First-principles data

Li2ZnGeS4 (#31); r2SCAN meta-GGA; calculated E$_{P}$ at the smallest direct gap: 1.40 eV
CuAu-ordered GaAlN$_{2}$ (P$\bar{4}$m2); PBE+D3(BJ); calculated band gap: 2.83 eV
germanium triphosphide (R$\bar{3}$m); WC; V/N: 17.5 Å³ per atom [measured: volume = 17.81 Å³/atom (diffraction)]
antifluorite sodium oxide, gap: G0W0; the Bethe-Salpeter equation (on r2SCAN's bands); lowest singlet exciton binding energy from the Bethe–Salpeter equation: 0.651 eV; energy spacing from the lowest singlet (S$_{1}$) to the first bright excitonic state: 0.000 meV; splitting between the lowest singlet and the first non-dark singlet: 0.000 meV; total oscillator strength f$_{tot}$ of the first bright exciton: 3.90 per nm³; oscillator strength of the first bright exciton along its strongest polarization direction: 3.9 per nm³; singlet–triplet energy gap ΔE$_{ST}$: 99.1 meV
ZrS2 (Fd-3m); SevenNet-0 (machine-learned potential); lowest optical phonon frequency at Γ (imaginary shown as negative): 49.43 cm⁻¹
Hf$_{2}$IrTe$_{2}$ (R$\bar{3}$m); r2SCAN+rVV10; magnetic moment: 0.00 μ_B/atom
wurtzite boron phosphide (P6$_{3}$mc), (11$\bar{2}$0) biaxial strain, ε = +0.8%; DFT (PBEsol); electron effective mass m*: 0.34 m_0 [measured: unstrained BP (zincblende, F-43m): electron mass = 0.67 m_e (300 K)]
Hf$_{2}$Nb$_{3}$C$_{3}$Te$_{4}$ (P3m1); DFT (PBE); density ρ: 7.85 g/cc; decomposition energy (negative if stable): 55 meV/atom; cohesive energy per atom: 6.23 eV per atom; electronic DOS g(E$_{F}$): 0.24 per eV per atom